First-principles data

When rhombohedral MgSnF6 (R-3, No. 148) is calculated with SevenNet-0 (machine-learned potential), the ΔEf is -2.87 eV/atom. We ran r2SCAN+U on monoclinic VOF (P21/c, No. 14) and found that its theoretical band-gap energy is 0.81 eV. When triclinic C10H21NO7Zn (P-1, No. 2) is calculated with r2SCAN+rVV10, the ΔEf is -0.52 eV/atom. We ran r2SCAN+rVV10 on amorphous Si87Al13 oxynitride with 87% N (remark: a learned potential made the glass) and found that its phonon heat capacity Cv(100 K) in the harmonic approximation is 0.163 J/(g K), its phonon heat capacity Cv(150 K) in the harmonic approximation is 0.315 J/(g K), its phonon heat capacity Cv(200 K) in the harmonic approximation is 0.458 J/(g K), its phonon heat capacity Cv(250 K) in the harmonic approximation is 0.585 J/(g K), its phonon heat capacity Cv(300 K) in the harmonic approximation is 0.693 J/(g K) and its phonon heat capacity Cv(400 K) in the harmonic approximation is 0.854 J/(g K). When orthorhombic RbGaH3 (Imm2, No. 44) is calculated with hybrid DFT (HSE06), the theoretical band-gap energy is 4.04 eV. We ran DFT (r2SCAN) on YPdZn (P-62m) and found that its modulus of rigidity (G) is 25.5 GPa, its elastic modulus is 70.2 GPa, its ν is 0.38, its ρ is 7.40 g/cm3, its bulk modulus B is 95.8 GPa and its universal elastic anisotropy (AU) is 0.20. We ran DFT (r2SCAN) on Ir5Ga6 (Immm) and found that its unscreened Drude plasma energy is 4.61 eV, its smallest principal value of unscreened ħω_p is 3.34 eV, its first (lowest) plasmon energy is 20.39 eV, its solar energy absorption of an opaque layer is 44 %, its VLT (10 nm film) is 24 % and its spectral width of the indefinite-permittivity range is 0.00 eV. When the (001) surface of SrCo2Ge2 (I4/mmm) (ending in Ge over 2 Co and, on the other side, ending in Sr over Ge) is calculated with DFT (r2SCAN), the surface energy averaged over both terminations is 1.13 J/m² and the tensile surface stress averaged over both faces and all in-plane directions is 0.8 N/m. When an oxygen-site vacancy in tetragonal LaYZn2As2O2 (P4mm, No. 99) is calculated with r2SCAN with HSE06 band edges (remark: further charges may be stable), the emission linewidth at room temperature for electron capture by the +2 charge state is 0.42 eV. When tetragonal BaTi2Nb2O6 (P4/mmm, No. 123) is calculated with r2SCANh, the theoretical band-gap energy is 0.00 eV. When hexagonal BaZrGe3O9 (P-6c2, No. 188) is calculated with DFT (r2SCAN), the Ba 5p PDOS per atom integrated over occupied states is 6.0, the Ba 5p-band center vs. VBM (occupied states) is -10.27 eV, the Zr 4d PDOS per atom integrated over occupied states is 1.7, the Zr 4d-band center vs. VBM (occupied states) is -2.74 eV, the Ge 4s PDOS per atom integrated over occupied states is 0.5 and the Ge 4s-band center vs. VBM (occupied states) is -6.96 eV. When Sr2CuNpO6 (C2/m) is calculated with r2SCAN+U, the shortest Cu–O bond length is 1.97 Å, the shortest Np–O bond length is 1.98 Å and the shortest Sr–O bond length is 2.49 Å. We ran DFT (r2SCAN) on cubic Tl3TaSe4 (I-43m, No. 217) and found that its net magnetization is 0.00 μB per atom. When monoclinic C7H4NiO2S7 (C2/c, No. 15) (at 1 gigapascals) is calculated with rVV10 (remark: doubtful), the harmonic mean of the directional hole effective masses is 5.280 m₀. When CuPdSe (C2/m) is calculated with DFT (r2SCAN), the resistivity–mean free path product along the worst axis is 21.7 ×10⁻¹⁶ Ω m². When monoclinic Rb2TiCl4F2 (C2/m, No. 12) is calculated with r2SCAN+rVV10, the mh* (2° from c*) is 1.2 m₀, the hole effective mass along the b axis is 1.3 m₀ and the effective mass of holes at 2° to the a-axis is 20 m₀. We ran Meep, on r2SCAN on rhombohedral Y2Al3Ge (R-3m, No. 166) and found that its WGP extinction ratio at 365 nm is 34.0 dB and its wire-grid transmission for the passed polarisation at 365 nm is 67 %. When tetragonal Sc2CuAl (P4/mmm, No. 123) is calculated with DFT (r2SCAN), the ratio of absorption cross-section to particle volume for a small sphere suspended in water at wavelengths of 400 to 700 nm is 19 μm²/μm³ and the ratio of absorption cross-section to particle volume for a small sphere suspended in water at wavelengths of 700 to 1350 nm is 6.1 μm²/μm³. We ran r2SCAN with HSE06 band edges on Er on Ho's site in LiHo3Ge2O8F2 (C2/c) (site 4e at 0 0.71 0.25, in the growth that favours it most) (remark: further charges may be stable) and found that its defect formation energy of the 0 charge state for EF at the valence band edge is 0.00 eV. We ran r2SCAN with HSE06 band edges on a CaAl2/Ga2AsSb(001) Schottky junction (remark: this method failed its lab check) and found that its electron barrier height is -0.06 eV and its hole barrier height is 0.47 eV. When orthorhombic CuSiO3 (Pnma, No. 62) is calculated with hybrid DFT (HSE06), the HSE06 mean altermagnetic band splitting is 0.026 eV. When orthorhombic YNiCu3 (Cmcm, No. 63) is calculated with DFT (r2SCAN), the unscreened Drude plasma energy is 4.01 eV, the smallest principal value of unscreened ħω_p is 3.57 eV, the first (lowest) plasmon energy is 13.20 eV, the −ε1/ε2 at 633 nm is 0.32, the solar energy absorption of an opaque layer is 37 % and the VLT (10 nm film) is 29 %. We ran DFT (r2SCAN) on orthorhombic Sr2Au5Ga4 (Fmmm, No. 69) and found that its total DOS at the Fermi energy calculated with SOC is 0.38 per eV per atom. When trigonal Li6NCl3 (P-3m1, No. 164) is calculated with PET-OMat-S (machine-learned potential), the volume is 14.5 A^3/atom. When tetragonal Sr3SnTe4 (P4/mmm, No. 123) is calculated with HSE06+SOC, the Sa (undoped, 600 K) is 18 μV K⁻¹ and the Sa (undoped, 900 K) is -17 μV K⁻¹. When rhombohedral K4Pb3O8 (R-3m, No. 166) is calculated with r2SCAN shifted to the HSE06 gap, the RI (long-wavelength limit) is 1.99, the high-frequency dielectric constant is 3.97, the refractive index n (λ = 589 nm) is 2.16, the birefringence in the long-wavelength limit is 0.113, the refractive-index anisotropy at 589 nm is 0.179 and the direct-transition absorption onset at α = 1 × 10⁴ cm⁻¹ is 1.98 eV. When the cadmium self-interstitial in tetragonal MgCdTe2 (I-42d, No. 122) (at the allowed chemical potentials that minimize its formation energy) is calculated with r2SCAN+rVV10 with HSE06 band edges (remark: further charges may be stable), the defect formation energy of the +1 charge state for EF at the valence band edge is 0.46 eV and the defect formation energy of the 0 charge state for EF at the valence band edge is 2.06 eV. We ran r2SCAN+rVV10 on Sb-121 Moessbauer spectrometry of monoclinic MnSb2S4 (C2/m, No. 12) and found that its Sb isomer shift δ (vs. InSb) is -5.98 mm/s, its quadrupolar coupling constant at the Sb nucleus is 9.09 mm/s, its electric field gradient Vzz at Sb is -20.7 ×10²¹ V/m² and its quadrupole asymmetry parameter for antimony is 0.15. We ran optB86b-vdW on monoclinic NiSO4·H2O (C2/c, No. 15) (remark: in its own antiferromagnetic order) and found that its net magnetization is 0.00 μB per atom. When cubic Ba2NiTeO6 (Fm-3m, No. 225) is calculated with r2SCAN+U, the bulk elastic modulus is 135 GPa. When Ba2NiTeO6 (12-layer polytype, R-3m) is measured, the bulk modulus is 102 GPa (powder, synchrotron XRD in diamond anvil cell). We ran SCAN0 on tetragonal NaClF (I4/mmm, No. 139) (ε_biax = +1.6% in the (110) plane) and found that its theoretical smallest valence-to-conduction band gap at the same k-point is 4.750 eV. When amorphous Ga75Ge25 oxide is calculated with r2SCAN+rVV10 (remark: a learned potential made the glass), the mass density is 4.98 g/cm3.